With r2SCAN shifted to the HSE06 gap+SOC, we obtain for C10H10Br6N2O2U in P-1 a lowest photon energy with direct absorption coefficient α_dir ≥ 1 μm⁻¹ of 3.46 eV, a calculated E_onset − E_g of 0.05 eV, a lowest photon energy with direct absorption coefficient α_dir ≥ 10 μm⁻¹ of 4.38 eV, an α_dir(589 nm) of 0.00 per μm and an ideal PCE at 0.5 μm absorber thickness (direct transitions only) of 1.4 %.

Experiment gives LaZnAsO (tetragonal ZrCuSiAs-type, P4/nmm) a band gap of 1.5 eV (quoted from earlier work). Calculations on LaZnAsO in R-3m with hybrid DFT (HSE06) yield a calculated smallest direct gap of 1.69 eV and a theoretical density of 6.28 g cm⁻³.

With DFT (r2SCAN), we obtain for a neutral N interstitial in Ba2GaBi5 in I4mm (32-atom cell) a N(E) within ~0.4 eV of E_F of 0.438 states/eV per atom.

As measured, SiO2 (amorphous, fused quartz) has a refractive index of 1.46 (visible). As measured, SiO2 (phase not stated) has an electronic permittivity of 2.3 (square of refractive index). As measured, SiO2 (quartz, P3121) has a size of the birefringence of 0.0088 (single crystal, at 1000 nm). Calculations on cubic SiO2 in I-43m with DFT (r2SCAN) yield a clamped-ion dielectric permittivity ε(∞) of 1.88, a lattice contribution to the static dielectric constant of 1.23, a refr. index of 1.37, a birefringence of 0.000, a reflectance R (hν < E_g) of 0.025 and an electronic polarizability α_e of 3.06 Å³ per formula unit.

With r2SCAN+rVV10, we obtain for triclinic C14H12N2O4 in P-1 an energy above the ground-state hull of 216 meV/atom, a cohesion energy of 5.16 eV per atom and a theoretical density of 1.57 g cm⁻³.

With r2SCAN+rVV10, we obtain for NaAu2PSe4 in I222 an energy above the ground-state hull of 58 meV/atom, a cohesion energy of 3.20 eV per atom, a theoretical density of 6.30 g cm⁻³ and a formation energy per atom including spin-orbit coupling of -0.300 eV per atom.

Calculations on orthorhombic Y6Zn5Sn in Immm with DFT (r2SCAN) yield an yttrium 4d occupation number per atom of 2.4, a band center ε_4d − E_F of occupied Y states of -1.79 eV, a zinc 3d occupation number per atom of 9.9, a band center ε_3d − E_F of occupied Zn states of -7.21 eV, a tin 5s occupation number per atom of 1.4 and a band center ε_5s − E_F of occupied Sn states of -7.80 eV.

With r2SCAN+U, we obtain for triclinic FeV(PO4)2F2 in P-1 a theoretical density of 3.33 g cm⁻³ and an energy above the convex hull of competing phases of 46 meV/atom.

Calculations on tetragonal LaCu2Ga2 in P4/nmm with DFT (r2SCAN) yield a N_5d(E_F) of La in states/(eV·La atom) of 1.02, a N_4f(E_F) of La in states/(eV·La atom) of 0.087, a N_3d(E_F) of Cu in states/(eV·Cu atom) of 0.15, a N_4s(E_F) of Ga in states/(eV·Ga atom) of 0.042 and a N_4p(E_F) of Ga in states/(eV·Ga atom) of 0.59.

With DFT (r2SCAN), we obtain for monoclinic MgPdTe in C2 a ⟨q_Bader⟩(Mg) of 1.62 e, a ⟨q_Bader⟩(Pd) of -0.79 e and a ⟨q_Bader⟩(Te) of -0.83 e.

With r2SCAN+rVV10, we obtain for C30H20Co2N6O8 in P-1 a net spin moment of 0.00 μB per atom.

When FeO2 (P1) is measured, the volume is 14.21 Å³/atom (diffraction). With DFT (r2SCAN), we obtain for monoclinic FeO2 in C2/m an average volume per atom of 11.1 Å³ per atom.

With DFT (r2SCAN), we obtain for trigonal Ag2GeTeO6 in P-31c (at T = 300 K) a lattice contribution to the thermal conductivity of 2.1 W m-1 K-1, a monoisotopic lattice thermal conductivity of 2.2 W m-1 K-1, a κ_lat (grain size 100 nm) of 2.0 W m-1 K-1, a lattice contribution to the thermal diffusivity of 0.87 mm²/s, a C_V/V of 2.48 MJ/(m³ K) and a heat-capacity-weighted mean anharmonic linewidth relative to frequency (%) of 3.2.

With DFT (r2SCAN), we obtain for orthorhombic In3Ga in Pmmn a N_5s(E_F) of In in states/(eV·In atom) of 0.13, a N_5p(E_F) of In in states/(eV·In atom) of 0.27, a N_4s(E_F) of Ga in states/(eV·Ga atom) of 0.082 and a N_4p(E_F) of Ga in states/(eV·Ga atom) of 0.32.

With r2SCAN+SOC, we obtain for electrons in BeSnAsP in I212121 (remark: The undoped crystal's own electrons and holes change the coefficient by 10 μV/K or more up to 10¹⁸ per cm³ at 900 K, and the second set's often at heavier doping and lower temperature too. Those values hang on the gap, and on giving electrons and holes the same relaxation time. r2SCAN usually makes a gap too narrow. HSE06 gives these bands a gap of 1.33 eV) a maximum PF/τ at room temperature of 9.5 ×10¹⁰ W/(m K² s), a maximum PF/τ at 600 K of 38 ×10¹⁰ W/(m K² s) and a maximum PF/τ at 900 K of 80 ×10¹⁰ W/(m K² s).

Calculations on monoclinic C6H17BClN in P21 with r2SCAN+rVV10 yield a carbon 2p occupation number per atom of 3.1, a centre of gravity of the occupied C 2p states with respect to the top of the valence band of -4.06 eV, a hydrogen 1s occupation number per atom of 0.7, a centre of gravity of the occupied H 1s states with respect to the top of the valence band of -4.11 eV, a boron 2p occupation number per atom of 2.1 and a centre of gravity of the occupied B 2p states with respect to the top of the valence band of -2.27 eV.

With r2SCAN with HSE06 band edges, we obtain for a Se antisite on the Zn site in tetragonal Zn5TeSe4 in I-4m2 (Wyckoff 4e, fractional coordinates (0, 0, 0.19), defect formation energy minimized over allowed chemical potentials) an E_f(q = +2, E_F = E_VBM) of 1.83 eV, an E_f(q = +1, E_F = E_VBM) of 1.89 eV, an E_f(q = 0, E_F = E_VBM) of 2.25 eV, an E_f(q = -1, E_F = E_VBM) of 4.02 eV and an E_f(q = -2, E_F = E_VBM) of 5.46 eV.

Calculations on monazite-type LaCrO4(0 1 1) (terminated by O over O and LaCr) with r2SCAN+U yield an occupied surface-state energy referenced to the valence band top of 0.23 eV and an isotropic part of the surface stress tensor (positive for tension) of 1.3 N/m.

With r2SCAN+rVV10, we obtain for the GaSb(100) [F-43m]/ZnTe(100) [F-43m] interface, fit 2 a shortest interatomic distance across the interface of 2.57 Å.

With DFT (r2SCAN), we obtain for Ni8AgAl3 in P-6m2 (remark: doubtful: it includes the strain energy of another functional's geometry) a formation energy per atom of -0.22 eV per atom.

Calculations on Nb12TlInSi4C6 in P-6 with DFT (r2SCAN) yield a formation energy per atom of -0.53 eV per atom.

With DFT (r2SCAN), we obtain for Ti8GeSi7 in P-1 (at 300 K) (remark: metallic, and in good metals electrons carry most of the heat; the lattice part leaves out scattering by electrons, so may be too high) a lattice contribution to the thermal conductivity parallel to a of 16 W m-1 K-1, a lattice thermal conductivity κ_l in the b direction of 15 W m-1 K-1 and a κ_ph ∥ c of 16 W m-1 K-1.

Calculations on monoclinic Pb6Ta8O25 in C2 with the study of doping limits (r2SCAN, against HSE06's band edges) yield an E_CBM − E_pin for n-type doping of 0.26 eV and a p-type Fermi level limit above E_v of 0.49 eV.

With r2SCAN+U, we obtain for NiV2O6 in C2/m (remark: the magnetic order is undecided) a highest magnetic moment on any atom of 1.69 Bohr magnetons, a saturation magnetization of 0.00 T and an energy change from FM to the most stable non-FM ordering of 0.0 meV per magnetic atom.